{"compound": "L21 Ru2VGa", "method": "r2SCAN meta-GGA", "heat of formation [eV per atom]": -0.6}
{"compound": "EuGe2-type calcium disilicide", "method": "DFT (PBE)", "heat of formation [eV per atom]": -0.4, "experiment": "CaSi2 (6-layer polytype, R-3m): formation enthalpy -113.4 kJ/mol (powder, 298 K, Knudsen effusion mass spectrometry and microbalance)"}